Simulation summary

When RuAl2 (orthorhombic TiSi2 type, Fddd) is measured, the heat capacity is 62.01 J/(mol K) (ceramic, 300 K, laser flash). According to PBEsol, RuAl2 (space group Cmcm) has a lowest zone-center optical phonon frequency (negative if imaginary) of 121.3 cm^-1, a directionally averaged linear coefficient of thermal expansion (CTE) at 300 K of 9.335 ppm/K, a mean Gruneisen parameter ⟨γ⟩ (300 K) of 1.847, a Cp (300 K) of 66.96 J/(mol K) and a S(298.15 K) of 71.01 J/(mol K).
As measured, MgSe (rock salt, Fm-3m) has a heat capacity of 47.98 J/(mol K) (298 K) and a standard entropy of 62.76 J/(mol K) (298 K). According to r²SCAN, MgSe (space group R3m, no. 160) has a lowest zone-center optical phonon frequency (negative if imaginary) of 53.06 cm^-1, a directionally averaged linear coefficient of thermal expansion (CTE) at 300 K of 6.058 ppm/K, a mean Gruneisen parameter ⟨γ⟩ (300 K) of 0.629, a Cp (300 K) of 46.00 J/(mol K) and a S(298.15 K) of 63.46 J/(mol K).
At the r²SCAN level, SrSiN<sub>2</sub> (space group I-42d, no. 122) shows a lowest zone-center optical phonon frequency (negative if imaginary) of 143.0 cm^-1, a directionally averaged linear coefficient of thermal expansion (CTE) at 300 K of 7.485 ppm/K, a mean Gruneisen parameter ⟨γ⟩ (300 K) of 1.444, a Cp (300 K) of 69.28 J/(mol K) and a S(298.15 K) of 71.72 J/(mol K).
At the PET-OMAD-S (machine-learned potential) level, ZrNi2Si2 (space group I4/mmm) shows a lowest zone-center optical phonon frequency (negative if imaginary) of 164.6 cm^-1, a directionally averaged linear coefficient of thermal expansion (CTE) at 300 K of 9.365 ppm/K, a mean Gruneisen parameter ⟨γ⟩ (300 K) of 1.722, a Cp (300 K) of 110.55 J/(mol K) and a S(298.15 K) of 127.15 J/(mol K).
According to PET-OMAD-S (machine-learned potential), Zr<sub>2</sub>O (space group P-3m1, no. 164) has a lowest zone-center optical phonon frequency (negative if imaginary) of 119.3 cm^-1, a directionally averaged linear coefficient of thermal expansion (CTE) at 300 K of 8.304 ppm/K, a linear thermal expansion coefficient perpendicular to the c axis at 300 K of 6.951 ppm/K, a linear expansion coefficient α<sub>∥c</sub> at 300 K of 11.01 ppm/K, a mean Gruneisen parameter ⟨γ⟩ (300 K) of 1.704 and a Cp (300 K) of 66.60 J/(mol K).
At the PET-OMAD-S (machine-learned potential) level, CaPd<sub>2</sub>Ga<sub>3</sub> (space group P6/mmm, no. 191) shows a lowest zone-center optical phonon frequency (negative if imaginary) of 30.45 cm^-1, a directionally averaged linear coefficient of thermal expansion (CTE) at 300 K of 15.08 ppm/K, a linear thermal expansion coefficient perpendicular to the c axis at 300 K of 18.03 ppm/K, a linear expansion coefficient α<sub>∥c</sub> at 300 K of 9.174 ppm/K, a mean Gruneisen parameter ⟨γ⟩ (300 K) of 1.820 and a Cp (300 K) of 147.54 J/(mol K).
According to PBEsol, Ti<sub>6</sub>In<sub>2</sub>O (space group Fm-3m, no. 225) has a lowest zone-center optical phonon frequency (negative if imaginary) of 116.4 cm^-1, a directionally averaged linear coefficient of thermal expansion (CTE) at 300 K of 8.346 ppm/K, a mean Gruneisen parameter ⟨γ⟩ (300 K) of 1.460, a Cp (300 K) of 203.94 J/(mol K) and a S(298.15 K) of 239.76 J/(mol K).
In the lab, CdCO3 (R-3c) shows a linear thermal expansion coefficient of -2.13 10⁻⁶/K (calcite type, in the basal plane, 298 K), a heat capacity of 82 J/(mol K) (298 K) and a standard entropy of 25.2 cal/(mol K) (298 K). At the PBEsol level, calcite-type CdCO<sub>3</sub> shows a lowest zone-center optical phonon frequency (negative if imaginary) of 91.45 cm^-1, a directionally averaged linear coefficient of thermal expansion (CTE) at 300 K of 8.223 ppm/K, a mean Gruneisen parameter ⟨γ⟩ (300 K) of 1.007, a Cp (300 K) of 81.85 J/(mol K) and a S(298.15 K) of 98.15 J/(mol K).